Al$_2$ZnCa$_2$ (space group Immm, No. 71) by r²SCAN -> hyperbolic spectral bandwidth Δ(ħω) 0.14 eV, interband ε$_2$ averaged over 800–2500 nm 29
Nb2Si (space group I4/mcm) by GGA-PBEsol -> area-weighted mean surface energy from the Wulff construction 2.661 J m⁻², flatness of the equilibrium crystal shape 1.1, crystal elongation from the Wulff construction 1, sphericity (Wulff construction) 0.97, E$_{form}$ (5 nm NP) -0.299 eV per atom
Ru$_2$SrAsP (space group I4mm, No. 107) by r²SCAN -> d$_{NN}$(Ru–P) 2.30 Å, d$_{NN}$(Ru–As) 2.42 Å, d$_{NN}$(Sr–As) 3.32 Å
AlMg$_3$Sr$_4$ (space group P4/mmm, No. 123) by r²SCAN -> N(E$_F$) 0.77 per eV per atom
Al$_5$Ir (space group Pmmm, No. 47), +1.6% (010) biaxial strain by PET-OMAD-S (machine-learned potential) -> lowest optical-branch frequency at the BZ center (negative for an imaginary mode) 108.5 1/cm
CaZrGeO5 (space group P-1), neutral Zr vacancy, site 1b at 0 0 0.5, Zr-rich by r²SCAN -> change in net magnetisation 0.0 Bohr magnetons
Ag$_2$VO$_6$P (space group C2/m, No. 12), electron carriers by r2SCAN with spin–orbit coupling (remark: The electrons are so heavy that they may hop rather than move in bands, which the calculation assumes) -> max. power factor/τ (T = 300 K) 13 ×10¹⁰ W/(m K² s), max. power factor/τ (T = 600 K) 19 ×10¹⁰ W/(m K² s), max. power factor/τ (T = 900 K) 20 ×10¹⁰ W/(m K² s)
V$_2$CaO$_6$ (space group C2/m, No. 12) by HSE -> calculated energy band gap 4.1 eV
lithiowodginite (Ta$_3$LiO$_8$), interstitial tantalum (Ta$_\text{i}$), at the allowed chemical potentials that minimize its formation energy by r2SCAN with HSE06 band edges (remark: further charges may be stable) -> defect formation energy E^f for a mid-gap Fermi level -5.01 eV
InNb$_3$ (space group P4/mmm, No. 123) by r²SCAN -> atomic volume 19 A^3/atom [measured: InNb3 (Pm-3n): volume 18.64 Å³/atom (diffraction)]
Al$_6$Mn$_6$Ti (space group Imm2, No. 44) by r²SCAN -> Ti 3d electron count per atom (filled states) 2.9, centre of gravity of the occupied Ti 3d states with respect to the Fermi energy -1.55 eV, Mn 3d electron count per atom (filled states) 5.8, centre of gravity of the occupied Mn 3d states with respect to the Fermi energy -2.74 eV, Al 3p electron count per atom (filled states) 2.4, centre of gravity of the occupied Al 3p states with respect to the Fermi energy -3.40 eV
Ir$_7$Mg (space group Fm-3m, No. 225) by r²SCAN -> DOS at E$_F$ with SOC 0.78 per eV per atom, SOC-corrected cohesive energy 5.97 eV per atom